Simulation summary

Within GGA-PBEsol, Hf4RhCd (P4/mmm, no. 123) (remark: without LO-TO splitting) is found to have a highest phonon wavenumber at q = 0 (without LO–TO splitting) of 173 cm^-1.
CsNaI2 (P4/nmm, no. 129) was studied in GGA-PBEsol (remark: without LO-TO splitting), where its highest phonon wavenumber at q = 0 (without LO–TO splitting) equals 184 cm^-1.
Within r²SCAN, Cu2HfTe2S (C2/m, no. 12) (remark: without LO-TO splitting) is found to have a highest phonon wavenumber at q = 0 (without LO–TO splitting) of 300 cm^-1.
Within SevenNet-0 (machine-learned potential), Sr2CuH6 (P-3m1, no. 164) (remark: without LO-TO splitting) is found to have a highest phonon wavenumber at q = 0 (without LO–TO splitting) of 1362 cm^-1.
Within r²SCAN, Na2SiSO6 (R3) (remark: without LO-TO splitting) is found to have a highest phonon wavenumber at q = 0 (without LO–TO splitting) of 907 cm^-1.
Within GGA-PBEsol, KCN (Pnma, no. 62) (remark: without LO-TO splitting) is found to have a highest phonon wavenumber at q = 0 (without LO–TO splitting) of 2096 cm^-1.
Within r²SCAN, C (Fd-3m) (remark: without LO-TO splitting) is found to have a highest phonon wavenumber at q = 0 (without LO–TO splitting) of 1324 cm^-1. When it is measured, the highest zone-centre phonon is 1332.3 cm⁻¹ (diamond, triply degenerate, only first-order mode, Raman).
LaIrH6 (R-3m) (+1.2% biaxial strain in the (11-20) plane) was studied in GGA-PBEsol (remark: without LO-TO splitting), where its highest phonon wavenumber at q = 0 (without LO–TO splitting) equals 2077 cm^-1.
Within GGA-PBEsol, TiSiO4 (I-4, no. 82) (remark: without LO-TO splitting) is found to have a highest phonon wavenumber at q = 0 (without LO–TO splitting) of 1073 cm^-1.
Al17O21N3 (P1, no. 1) was studied in r²SCAN (remark: without LO-TO splitting), where its highest phonon wavenumber at q = 0 (without LO–TO splitting) equals 924 cm^-1.
BeAgAuGeS4 (I-4) was studied in PET-MAD-S 1.6 (machine-learned potential) (remark: without LO-TO splitting), where its highest phonon wavenumber at q = 0 (without LO–TO splitting) equals 558 cm^-1.
Ti2GaC (R3m) was studied in GGA-PBEsol (remark: without LO-TO splitting), where its highest phonon wavenumber at q = 0 (without LO–TO splitting) equals 669 cm^-1.
Within GGA-PBEsol, Cs2TlInBr4 (P2/m, no. 10) (remark: without LO-TO splitting) is found to have a highest phonon wavenumber at q = 0 (without LO–TO splitting) of 90 cm^-1.
Within GGA-PBEsol, Ge6SiC (P3m1, no. 156) (remark: without LO-TO splitting) is found to have a highest phonon wavenumber at q = 0 (without LO–TO splitting) of 629 cm^-1.
Ca(OH)2 (P-3m1, no. 164) was studied in r2SCAN+rVV10 (remark: without LO-TO splitting), where its highest phonon wavenumber at q = 0 (without LO–TO splitting) equals 3790 cm^-1. In the lab, Ca(OH)2 (P-3m1) shows a highest zone-centre phonon of 3645 cm⁻¹ (brucite type, powder, infrared spectroscopy).
Within GGA-PBEsol, SnGeSi4 (Imm2) (at 2 GPa) (remark: without LO-TO splitting) is found to have a highest phonon wavenumber at q = 0 (without LO–TO splitting) of 473 cm^-1.
MgNb2Rh3 (P4/mmm, no. 123) was studied in HSE (remark: without LO-TO splitting), where its highest phonon wavenumber at q = 0 (without LO–TO splitting) equals 301 cm^-1.
Within r2SCAN+rVV10, BiAuO3 (Pnma, no. 62) (remark: without LO-TO splitting) is found to have a highest phonon wavenumber at q = 0 (without LO–TO splitting) of 619 cm^-1.
Within GGA-PBEsol, CaH4O2Br2 (C2/m, no. 12) (remark: without LO-TO splitting) is found to have a highest phonon wavenumber at q = 0 (without LO–TO splitting) of 3415 cm^-1.
Within GGA-PBEsol, SnRuGe (F-43m, no. 216) (remark: without LO-TO splitting) is found to have a highest phonon wavenumber at q = 0 (without LO–TO splitting) of 176 cm^-1.
Within r²SCAN, LiTlS (P3m1, no. 156) (sheared by +3.38% between the [0001] and [1-100] axes) (remark: without LO-TO splitting) is found to have a highest phonon wavenumber at q = 0 (without LO–TO splitting) of 374 cm^-1.
Within r²SCAN, La2Pt2O5 (P42/m, no. 84) (remark: without LO-TO splitting) is found to have a highest phonon wavenumber at q = 0 (without LO–TO splitting) of 593 cm^-1.
Within MACE-MPA-0 (machine-learned potential), Ba3SiS4O (R3m, no. 160) (lattice fixed to that of Ba3GeS4O) (remark: without LO-TO splitting) is found to have a highest phonon wavenumber at q = 0 (without LO–TO splitting) of 848 cm^-1.
MgLaNi2Sb2 (P-3m1) (on the lattice of MgLaNi2As2) was studied in r²SCAN (remark: without LO-TO splitting), where its highest phonon wavenumber at q = 0 (without LO–TO splitting) equals 339 cm^-1.
Within GGA-PBEsol, Cd3BeS2Te2 (Pmm2, no. 25) (remark: without LO-TO splitting) is found to have a highest phonon wavenumber at q = 0 (without LO–TO splitting) of 451 cm^-1.
SrCaMgSbP (Cmc21, no. 36) was studied in r2SCAN+rVV10 (remark: without LO-TO splitting), where its highest phonon wavenumber at q = 0 (without LO–TO splitting) equals 312 cm^-1.
Within MACE-MPA-0 (machine-learned potential), V2Cu3 (I4/mmm, no. 139) (remark: without LO-TO splitting) is found to have a highest phonon wavenumber at q = 0 (without LO–TO splitting) of 234 cm^-1.
BeHg3S4 (I-42m, no. 121) (+1% (001) biaxial strain, out-of-plane dimension fixed) was studied in GGA-PBEsol (remark: without LO-TO splitting), where its highest phonon wavenumber at q = 0 (without LO–TO splitting) equals 486 cm^-1.
Within r²SCAN, WMo2 (Fd-3m, no. 227) (remark: without LO-TO splitting) is found to have a highest phonon wavenumber at q = 0 (without LO–TO splitting) of 389 cm^-1.
Within GGA-PBEsol, Ni6Zn2C (Fm-3m, no. 225) (remark: without LO-TO splitting) is found to have a highest phonon wavenumber at q = 0 (without LO–TO splitting) of 701 cm^-1.
Within r²SCAN, Ba2CaZn3O3S3 (R3, no. 146) ((0001)-plane biaxial strain: -1.5%) (remark: without LO-TO splitting) is found to have a highest phonon wavenumber at q = 0 (without LO–TO splitting) of 549 cm^-1.
Zn(N3)2 (C2, no. 5) was studied in r²SCAN (remark: without LO-TO splitting), where its highest phonon wavenumber at q = 0 (without LO–TO splitting) equals 2230 cm^-1.